First-principles data

* VO2 [P1]: r²SCAN+U atomic volume 10.2 Å³ per atom [experiment: VO2 (P21/c): volume = 9.84 Å³/atom (diffraction)]
* AlAs2B2P [Imm2, #44]: DFT (PBEsol) atomic volume 15.6 Å³ per atom
* Ag3RuF8 [C222]: r2SCAN meta-GGA atomic volume 18.1 Å³ per atom
* Ba3SrNb2O9 [P-3m1]: SevenNet-0 (machine-learned potential) atomic volume 16.4 Å³ per atom [experiment: Ba3SrNb2O9 (P63/mmc): volume = 16.33 Å³/atom (diffraction)]
* NiSi2Y2Zn [Pmm2, #25]: r2SCAN meta-GGA atomic volume 18.9 Å³ per atom
* CMg2N4Ti [Cm, #8]: r²SCAN+rVV10 atomic volume 10.2 Å³ per atom
* AsPt6S11 [P2/m, #10]: r2SCAN meta-GGA atomic volume 20.2 Å³ per atom
* AlInO6W [P-31c, #163]: mBEEF atomic volume 11.0 Å³ per atom
* CdMgN2Rh2 [P4/mmm, #123]: r2SCAN meta-GGA atomic volume 13.6 Å³ per atom
* Fe2Mn [Fd-3m, #227]: r2SCAN meta-GGA atomic volume 13.0 Å³ per atom
* In2SnTe [I-42d, #122]: r2SCAN meta-GGA atomic volume 36.6 Å³ per atom
* AlGa3O6 [R3], +1% biaxial strain in the (0001) plane: r2SCAN meta-GGA atomic volume 9.5 Å³ per atom
* Cd2HfO6Ti [R3, #146], -3% [0001] uniaxial strain: HSE06 hybrid DFT atomic volume 12.3 Å³ per atom
* S5SeZr3 [R3, #146], (0001)-plane biaxial strain: +0.5%: PET-OMAD-S+D3(BJ) (machine-learned potential) atomic volume 21.0 Å³ per atom
* C30H18N6 [P-1, #2]: r²SCAN+rVV10 atomic volume 9.8 Å³ per atom
* O4PtSr3 [Pmma, #51]: HSEsol atomic volume 15.4 Å³ per atom
* Cu2NiSr [R3m, #160]: HSE06 hybrid DFT atomic volume 19.6 Å³ per atom
* AsBr3Zn3 [Pm, #6]: PET-OMAD-S+D3(BJ) (machine-learned potential) atomic volume 25.5 Å³ per atom
* Ca3CdSe4 [P4/mmm]: r²SCAN+rVV10 atomic volume 25.0 Å³ per atom
* Tl3Sc(AsO4)2 [P-3m1]: r2SCAN meta-GGA atomic volume 16.2 Å³ per atom
* In3N6Sc2Y [P-3m1, #164]: r2SCAN meta-GGA atomic volume 12.5 Å³ per atom
* double perovskite Ba2MnMoO6: PET-OMat-S (machine-learned potential) atomic volume 14.2 Å³ per atom [experiment: volume = 13.62 Å³/atom (diffraction)]
* C9H10BrNO4S [P-1]: r²SCAN+rVV10 atomic volume 10.4 Å³ per atom
* CdHg3S4 [Amm2, #38]: Stillinger-Weber (force field) atomic volume 25.1 Å³ per atom
* Cu6MgSc5 [Immm, #71]: r2SCAN meta-GGA atomic volume 16.7 Å³ per atom
* AlN0.933Sb0.067 [P6_3mc, #186], randomly mixed alloy: r2SCAN meta-GGA atomic volume 11.2 Å³ per atom
* tetradymite (Bi2STe2) [R-3m, #166], -1% [11-20] uniaxial strain: rVV10 atomic volume 32.7 Å³ per atom [experiment: unstrained Bi2STe2 (R-3m): volume = 32.29 Å³/atom (diffraction)]
* CsScS2 [R-3m]: DFT-LDA atomic volume 24.0 Å³ per atom
* CdPdSr2 [P4/mmm, #123]: AM05 atomic volume 27.9 Å³ per atom
* AlAuZr [Amm2, #38]: HSE06 hybrid DFT atomic volume 18.4 Å³ per atom
* Ca5Nb5O17 [Pnnm]: r2SCAN meta-GGA atomic volume 12.9 Å³ per atom
* CaCu3Si [I4mm]: mBEEF atomic volume 16.4 Å³ per atom